crystal	space group	system	measured	theory	remark	result
NiCu$_{2}$CsF$_{9}$	Cmmm, No. 65	-	-	r2SCAN	-	largest atomic magnetic moment 1.79 μ_B; μ_0M_s 0.00 T; magnitude of the spin polarization at the Fermi level 0.0 %; E(lowest non-FM order) − E(FM) -104 meV per magnetic atom
Cd4SeSTe2	Pm	+2.4% biaxial strain in the (001) plane, other dimensions held	-	r2SCAN	-	⟨σ$_{∥}$⟩ (tension positive) 2.267 GPa
CrSrO$_{2}$	P4/mmm, No. 123	-	-	r2SCAN+U+rVV10	-	largest atomic magnetic moment 2.80 μ_B; μ_0M_s 0.00 T; E(lowest non-FM order) − E(FM) -279 meV per magnetic atom
RuBi2	Pnnm	-	-	HSE06	-	theoretical minimum direct band gap 0.56 eV
GaPtCa	Pnma, No. 62	-	-	r2SCAN	-	ρ$_{calc}$ 8.52 g/cm^3; decomposition energy (negative if stable) -25 meV per atom; crystal binding energy relative to isolated atoms 4.52 eV atom⁻¹; total DOS at the Fermi energy 0.55 per eV per atom
NaTiS2	R-3m	-	a = 3.469, c = 20.58 Å (diffraction)	PBEsol	-	lattice parameter a 3.473 Å; lattice parameter c 20.08 Å; ρ$_{calc}$ 3.205 g/cm^3; average nearest-neighbor distance 2.539 Å
SrB6O10	Cc	-	-	r2SCAN+rVV10	-	magnetization M 0.00 Bohr magnetons per atom
Ti$_{9}$Zr$_{5}$S$_{28}$	P2/m, No. 10	-	-	r2SCAN, of the electrons alone, at long wavelengths	-	n 3.479; optical birefringence 1.262
scheelite-type TcKO$_{4}$	-	-	volume = 16.99 Å³/atom (diffraction)	r2SCAN	-	volume 16.8 A^3/atom
KRuF5	C2/m	-	-	r2SCAN	-	largest atomic magnetic moment 1.17 μ_B; μ_0M_s 0.00 T; E(lowest non-FM order) − E(FM) -17 meV per magnetic atom
GaNiNaF$_{6}$	P$\bar{3}$1c, No. 163	-	-	r2SCAN+U	the magnetic order is undecided	magnetization M 0.22 Bohr magnetons per atom
Ba3O2(O2)	Imm2	-	-	r2SCAN, for one domain at 0 K	-	magnitude of the longitudinal piezoelectric coefficient d$_{33}$ along c 10.9 pC/N
galena (PbS)	Fm$\bar{3}$m, No. 225	P = 1 GPa	PbS (Fm-3m) at ambient pressure: C12 = 29.8 GPa (300 K), C44 = 25 GPa (single crystal); PbS (cubic, Fm-3m) at ambient pressure: shear modulus = 33 GPa (293 K, polycrystal average from single-crystal data); PbS (galena, Fm-3m) at ambient pressure: Young's modulus = 83.3 GPa (isotropic mean value for mineral); PbS (rock salt, Fm-3m) at ambient pressure: C11 = 127 GPa (300 K), Poisson's ratio = 0.28 (ultrasonic sound velocity)	LDA	-	Hill shear modulus 35.75 GPa; polycrystalline Young's modulus (Hill) 91.59 GPa; second-order elastic constant C$_{11}$ 175.5 GPa; second-order elastic constant C$_{12}$ 16.81 GPa; second-order elastic constant C$_{44}$ 19.58 GPa; Poisson's ratio ν$_{H}$ in the Hill approximation 0.281
zinc-blende ZnS	F$\bar{4}$3m, No. 216	-	band gap = 3.7 eV (sphalerite, 0 K)	PBEsol	-	theoretical band gap 2.09 eV
Nb$_{2}$TaTi	P4mm, No. 99	-	-	AM05	without LO-TO splitting	top zone-centre optical mode 234 1/cm
GaLiGe	P6$_{3}$mc, No. 186	-	-	PET-OMAD-S (machine-learned potential)	-	ΔE$_{f}$ -0.29 eV atom⁻¹
MoWS$_{2}$Se$_{2}$	P3m1, No. 156	ε_[11$\bar{2}$0] = -1%, uniaxial	MoWS2Se2 (alloy, P63/mmc): optical gap = 1.74 eV (nanostructure, UV-Vis absorbance)	r2SCAN0	-	theoretical band gap 1.47 eV
Co$_{4}$Fe$_{3}$Ti	Im$\bar{3}$m, No. 229	transition: Curie	-	PBE force theorem, mean field	-	Curie point from molecular-field theory with force-theorem exchange constants 1704 K
Co$_{2}$AsO$_{4}$Cl	I4$_{1}$/amd, No. 141	-	-	r2SCAN+U	-	ΔE$_{f}$ -1.29 eV atom⁻¹
rock-salt NbC	Fm-3m	-	-	PBEsol	-	density of electronic states g(E) within roughly 0.4 eV on either side of the Fermi level 0.359 states/eV per atom; Drude plasma energy ħω_p averaged over directions 7.567 eV; product of resistivity and electron mean free path, averaged over directions 7.099 10⁻¹⁶ Ω m²
face-centered tetragonal In	-	-	-	LDA	-	density of electronic states g(E) within roughly 0.4 eV on either side of the Fermi level 0.405 states/eV per atom
TaAu$_{3}$Te$_{4}$	P$\bar{4}$3m, No. 215	-	-	r2SCAN, of the electrons alone, at long wavelengths	-	optical birefringence 0.000; n 3.109
FeNa$_{2}$F$_{4}$	Cmmm, No. 65	-	-	HSE06	-	theoretical band gap 3.47 eV
ZrPbBa$_{2}$O$_{6}$	R32, No. 155	-	-	r2SCAN	-	theoretical band gap 1.91 eV
rock-salt ScN	-	-	-	PBE	-	density of electronic states g(E) within roughly 0.2 eV on either side of the Fermi level 0.020 states/eV per atom; Hill shear modulus 159.2 GPa; polycrystalline Young's modulus (Hill) 378.4 GPa; second-order elastic constant C$_{11}$ 398.1 GPa; second-order elastic constant C$_{12}$ 104.8 GPa; second-order elastic constant C$_{44}$ 168.1 GPa
AlCl2F	C2/m	-	-	optB86b-vdW	-	magnetization M 0.00 Bohr magnetons per atom
cubic ZnKF$_{3}$	-	P = 12 GPa	ZnKF3 (Pm-3m) at ambient pressure: volume = 13.29 Å³/atom (diffraction)	PBE+D3(BJ)	-	volume 12.3 A^3/atom
ZrHo$_{2}$CaN$_{4}$	Fmm2, No. 42	-	-	r2SCAN	4f moments left out	magnetization M 0.00 Bohr magnetons per atom
Eu$_{3}$P$_{2}$O$_{8}$	R$\bar{3}$m, No. 166	-	-	r2SCAN+rVV10	-	magnetization M 1.62 Bohr magnetons per atom
CdPd$_{5}$P	P4/mmm, No. 123	-	-	r2SCAN	-	ρ$_{calc}$ 10.35 g/cm^3; decomposition energy (negative if stable) -44 meV per atom; crystal binding energy relative to isolated atoms 4.06 eV atom⁻¹; total DOS at the Fermi energy 0.30 per eV per atom
FeKCs$_{2}$F$_{6}$	Fm$\bar{3}$m, No. 225	element: Fe	-	r2SCAN+U+V (U and V by linear response)	-	maximum atomic moment m$_{max}$ within r²SCAN+U+V 4.04 μ_B
Ag	-	-	volume = 17.05 Å³/atom (293 K, diffraction)	r2SCAN	-	volume 17.3 A^3/atom